Computed values

* BiInTaO6 (space group P42nm): DFT (r2SCAN) (remark: has imaginary modes; may be too low, without LO-TO splitting) highest phonon frequency 782 cm-1
* YPt$_5$ (space group #191): DFT (r2SCAN) field gradient Vzz (Y) 10.4 ×10²¹ V/m², field gradient's asymmetry (Y) 0.00
* IrHCl₄ (space group C2/c, no. 15): r2SCAN+rVV10 shifted to the HSE06 gap refractive index at 589 nm (along b) 1.95, refractive index at 589 nm (at 20° from a) 2.01, refractive index at 589 nm (at 26° from c) 2.11
* a-Si-Mg-Al-O (cation ratio Si:Mg:Al = 71:20:9): hybrid DFT (HSE06) (remark: a learned potential made the glass) computed gap with tail states 5.538 eV
* MgHgSe$_2$ (space group #115): WC lowest optical phonon at the zone centre (negative if imaginary) 35.57 cm⁻¹
* KSnPS$_4$ (space group #14): DFT (r2SCAN) nearest neighbours (P–S) 2.01 Å, nearest neighbours (Sn–S) 2.72 Å, nearest neighbours (K–S) 3.23 Å
* AuCuSn (space group #139): DFT (r2SCAN) (remark: doubtful: it includes the strain energy of another functional's geometry) energy of formation -0.1 eV per atom
* C8H14CaCl2N6O4 (space group P-1): r2SCAN+rVV10 nearest neighbours (O–H) 0.98 Å, nearest neighbours (N–H) 1.01 Å, nearest neighbours (C–H) 1.08 Å, nearest neighbours (C–O) 1.26 Å, nearest neighbours (C–N) 1.33 Å, nearest neighbours (H–Cl) 2.09 Å
* epsilon-diiron trioxide: r2SCAN+U bulk modulus 185 GPa [expt.: Fe2O3 (epsilon, orthorhombic, Pna21): bulk modulus = 173 GPa (nanostructure, synchrotron powder XRD in diamond anvil cell)]
* Ag$_3$TeF (space group #146): SevenNet-0 (machine-learned potential) lowest optical phonon at the zone centre (negative if imaginary) 22.65 cm⁻¹
* K$_2$Ge$_4$O$_7$ (space group #164): DFT (r2SCAN) bulk over shear modulus 1.80, longitudinal sound speed 5.14 km/s, transverse sound speed 2.90 km/s, mean sound speed 3.23 km/s, Debye temperature 380 K, minimum lattice thermal conductivity 0.95 W/(m K)
* In0.6875Ga0.3125As/In0.4375Al0.5625As0.5625P0.4375 on In0.25Ga0.75As(001): HSE06 with spin–orbit coupling electron barrier from the first layer into the second 0.836 eV, hole barrier from the first layer into the second 0.642 eV, computed first layer's gap 0.505 eV, computed second layer's gap 1.98 eV